Simulation summary

## amorphous Si67La33 oxide
r²SCAN+rVV10 results
remark: a learned potential made the glass
isochoric specific heat capacity from harmonic phonons at 500 K: 0.618 J/(g K)
isochoric specific heat capacity from harmonic phonons at 600 K: 0.651 J/(g K)

## YTl₂InBr₆ [R3, rhombohedral], lead substitutional on indium (Pb_{In}), 1 in 4
DFT-PBEsol results
net spin magnetic moment per cell: 1 μ_B
highest spin moment of any atom: 0.311 μ_B

## Si
PET-OMat-S (machine-learned potential) results
cell volume per atom: 20.4 Å3/atom
expt.: volume 20.02 Å³/atom (300 K, diffraction)

## CrIr₈ [I4/mmm, tetragonal]
r²SCAN+SOC results
orbital moment of Cr for c-axis magnetisation: 0.070 μ_B
local orbital moment on Cr for spin quantisation along the a axis: 0.089 μ_B

## ZnP3 [Pmmn]
DFT-r2SCAN results
reflectance at 450 nm: 34 %
reflectance at 550 nm: 28 %
reflectance at 633 nm: 42 %
reflectance at 650 nm: 44 %

## Ni₈In [I4/mmm, tetragonal]
PET-OMat-S (machine-learned potential) results
remark: without LO-TO splitting
ω_max(Γ): 267 cm^-1

## interface between Lu₀.₈Si₀.₂O₀.₉₇N₀.₄₂ and GaN
dielectric-dependent PBE0 results
remark: a learned potential made the glass
calculated insulator bandgap E_g: 4.193 eV

## C₃₀H₂₈N₂O₄ [P-1, triclinic]
r²SCAN+rVV10 results
C 2p orbital occupancy per atom: 2.8
centre of gravity of the occupied C 2p states with respect to the top of the valence band: -4.51 eV
H 1s orbital occupancy per atom: 0.8
centre of gravity of the occupied H 1s states with respect to the top of the valence band: -5.21 eV
O 2p orbital occupancy per atom: 4.6
centre of gravity of the occupied O 2p states with respect to the top of the valence band: -3.28 eV

## C₈H₁₀N₄O₄ [P-1, triclinic]
r²SCAN+rVV10 results
mean Bader charge on carbon atoms: 0.76 e
mean Bader charge on hydrogen atoms: 0.30 e
mean Bader charge on oxygen atoms: -1.23 e
mean Bader charge on nitrogen atoms: -1.05 e

## trigonal Pr₂O₃ (0001) with a tetragonal HfSiO₄ (100) overlayer
r²SCAN+rVV10 results
ideal work of separation: 1.95 J/m²
shortest nearest-neighbor distance across the interface: 2.01 Å
interface dipole barrier: 1.40 eV

## CV₂ [P-3m1, trigonal], +2% biaxial strain in the (11-20) plane
DFT-HSE06 results
cell volume per atom: 10.8 Å3/atom
expt.: unstrained CV2 (Pbcn): volume 10.99 Å³/atom (diffraction)

## Mg2Ir3Al9 [Cmcm]
DFT-r2SCAN results
stiffness matrix element C44: 51.4 GPa
stiffness matrix element C55: 3.3 GPa
stiffness matrix element C66: 24.2 GPa

## KIn₂PuI₆ [R3, rhombohedral]
r²SCAN+rVV10 results
enthalpy of formation: -1.06 eV/atom

## Zr₂TiPd₂Ni₂As₄ [Pm, monoclinic]
PET-OMat-S+D3(BJ) (machine-learned potential) results
remark: without LO-TO splitting
ω_max(Γ): 298 cm^-1

## SrIrPtSn₂ [P4/nmm, tetragonal], (101) slab, PtSn termination above IrSn
DFT-r2SCAN results
E_vac − E_F: 4.62 eV

## Ti₆BiN [R-3m, rhombohedral]
DFT-r2SCAN results
ρλ product along the least favorable axis: 26.4 ×10⁻¹⁶ Ω m²

## Na₂Al₂Se₃S [P1, triclinic]
DFT-HSE06 results
average distance between S and its 2 nearest neighbours: 2.260 Å

## AuAlSeS [R3m, rhombohedral]
DFT-HSE06 results
calculated band gap E_g: 2.05 eV

## Bi₂OS₂ [P4/nmm, tetragonal], p-type conduction
r²SCAN+SOC results
remark: The undoped crystal's own electrons and holes change the coefficient by 10 μV/K or more up to 10¹⁸ per cm³ at 600 K and up to 10¹⁹ at 900 K, and the second set's often at heavier doping and lower temperature too. Those values, of which some even have their sign reversed, hang on the gap, and on giving electrons and holes the same relaxation time. r2SCAN usually makes a gap too narrow. HSE06 gives these bands a gap of 0.64 eV
S at carrier concentration 1e+18 cm⁻³ and T = 300 K: 490 μV K⁻¹
S at carrier concentration 1e+19 cm⁻³ and T = 300 K: 292 μV K⁻¹
S at carrier concentration 1e+20 cm⁻³ and T = 300 K: 101 μV K⁻¹
S at carrier concentration 1e+21 cm⁻³ and T = 300 K: 16 μV K⁻¹

## Cs4AuH3 [Fmmm], Fmmm order
PET-OMat-S (machine-learned potential) results
enthalpy of formation: -0.19 eV/atom

## MoWPt₂Pd₂ [Pmm2, orthorhombic], 1 + 1 superlattice
MS-B86bl results
remark: doubtful: it includes the strain energy of another functional's geometry
enthalpy of formation: -0.29 eV/atom

## La₉In₃N₂ [P-3m1, trigonal]
DFT-r2SCAN results
volumetric mass density: 6.64 g/cc

## LaSiO [R-3m]
optB88-vdW results
enthalpy of formation: -2.31 eV/atom

## ZrTiVN₃ [P3m1, trigonal]
PET-OMat-S (machine-learned potential) results
elastic tensor component C44: 164.9 GPa
Poisson's ratio (Hill): 0.279
speed of sound (longitudinal, polycrystalline): 8.112 km s⁻¹
polycrystalline transverse sound velocity: 4.494 km s⁻¹
elastic-constant Debye temperature T_D: 687.5 K

## La₄As₂O₄S₅ [P1, triclinic]
DFT-r2SCAN results
NLO coefficient d_powder: 8.07 pm/V
largest nonlinear optical coefficient d with fundamental and second harmonic polarised in the same direction: 15.2 pm/V
nonlinear optical Miller delta δ_M: 0.075 pm/V

## MgCu₂In₂S₅ [Cm, monoclinic], +3% biaxial strain in the (010) plane
r²SCAN+D4 results
elastic strain energy: 14.35 meV per atom
direction-averaged in-plane stress σ_ip (positive for tension): 3.543 GPa

## HZnOF [Pnma, orthorhombic], +1.5% shear strain between [100] and [010]
DFT-HSE06 results
lowest zone-center optical phonon frequency (negative if imaginary): 67.33 cm^-1

## LiScI₄ [C2/m, monoclinic], sulfur substitutional on iodine (S_{I}) (next to 1 Li and 2 Sc), 1 in 24
PET-OMat-S+D3(BJ) (machine-learned potential) results
ΔE_sub: 0.76 eV

## LuSBr [Pmmn, orthorhombic], electron transport
r²SCAN+SOC results
S at carrier concentration 1e+18 cm⁻³ and T = 600 K: -673 μV K⁻¹
S at carrier concentration 1e+19 cm⁻³ and T = 600 K: -477 μV K⁻¹
S at carrier concentration 1e+20 cm⁻³ and T = 600 K: -292 μV K⁻¹
S at carrier concentration 1e+21 cm⁻³ and T = 600 K: -142 μV K⁻¹

## tetragonal CuAlSe₂ (110)/tetragonal AlInP₂ (100) [zincblende (110)]
r²SCAN+rVV10 with dielectric-dependent hybrid r²SCAN band edges results
remark: not checked against measurements
valence band discontinuity ΔE_v (positive if higher in the film): -0.05 eV
conduction band discontinuity ΔE_c (positive if higher in the film): 0.13 eV

## GaSF [R3m], sheet, 1 layer
HSE06+BSE results
E_B of the lowest-lying direct exciton: 1.305 eV
lowest optically allowed excitonic transition energy: 3.464 eV

## PdGa₄Al [I4/mcm, tetragonal]
DFT-r2SCAN results
Pd-site V_zz: 1.28 ×10²¹ V/m²
(V_xx − V_yy)/V_zz at the Pd site: 0.00
modulus of the palladium nuclear quadrupole coupling e²Qq/h: 20.4 MHz
Pd NQR frequency ν_NQR (highest line): 6.13 MHz
Ga-site V_zz: -1.11 ×10²¹ V/m²
(V_xx − V_yy)/V_zz at the Ga site: 0.48